## ordered Ge$_{0.5}$Si$_{5.5}$C in R3m
r²SCAN results
cell length a: 3.652 Å
lattice parameter c: 63.44 Å
density: 2.757 g/cc
mean nearest-neighbour (NN) spacing: 2.167 Å
minimum first-shell distance around Ge: 2.301 Å
longest Ge bond length in the first coordination shell: 2.374 Å

## inverse Heusler Fe$_2$CoGa
BEEF-vdW results
cell length a: 5.777 Å

## cubic cadmium telluride
PBE results
cell length a: 6.618 Å
expt.: a = 6.482 Å

## ordered Ge$_{0.4}$Si$_{0.6}$ in C2/c
HSE06 results
cell length a: 12.35 Å
b-axis length: 5.520 Å
lattice parameter c: 8.731 Å
density: 3.621 g/cc
mean nearest-neighbour (NN) spacing: 2.369 Å
conventional-cell β: 135.0 °

## V$_2$CS in R$\bar{3}$m, I$_{S}$, 1 in 7
r²SCAN results
cell length a: 3.159 Å
lattice parameter c: 16.58 Å
average bond length at the dopant site (6 nearest neighbors): 2.690 Å
relative change in volume per atom: 4.450 %

## Fr$_4$Mg$_2$Se$_3$S in Cm
r²SCAN results
cell length a: 16.30 Å
b-axis length: 6.772 Å
lattice parameter c: 7.727 Å
density: 5.258 g/cc
mean nearest-neighbour (NN) spacing: 3.004 Å
conventional-cell β: 116.4 °

## Sc$_3$In$_3$GaN$_7$ in R3m, +0.5% biaxial strain in the (0001) plane
r²SCAN results
cell length a: 3.224 Å
lattice parameter c: 54.67 Å
density: 6.551 g/cc
mean nearest-neighbour (NN) spacing: 2.255 Å
minimum first-shell distance around Ga: 2.193 Å
longest Ga bond length in the first coordination shell: 2.196 Å

## MnAlF$_5$ in Immm, +1.6% biaxial strain in the (100) plane
HSE06 results
cell length a: 3.573 Å
b-axis length: 6.407 Å
lattice parameter c: 7.715 Å
density: 3.327 g/cc
mean nearest-neighbour (NN) spacing: 1.845 Å
minimum first-shell distance around F: 1.786 Å
expt.: unstrained MnAlF5 (Ama2): density 3.52 g/cm³ (pycnometry)

## CuAl2-type dichromium boride
r²SCAN results
cell length a: 5.108 Å
lattice parameter c: 4.245 Å
expt.: a = 5.185, c = 4.316 Å (diffraction)

## VWRh6 in P4/mmm
r²SCAN results
cell length a: 5.380 Å
lattice parameter c: 3.806 Å
density: 12.85 g/cc
mean nearest-neighbour (NN) spacing: 2.682 Å

## C10H10Cl2CdN6O2 in P-1, at 3 GPa
r2SCAN+D3(BJ) results
cell length a: 3.551 Å
b-axis length: 6.140 Å
lattice parameter c: 13.99 Å
density: 2.426 g/cc
mean nearest-neighbour (NN) spacing: 1.268 Å
minimum first-shell distance around Cd: 2.369 Å

## MgHf$_3$N$_4$ in Pm$\bar{3}$m
PBEsol results
cell length a: 4.466 Å
density: 11.48 g/cc
mean nearest-neighbour (NN) spacing: 2.233 Å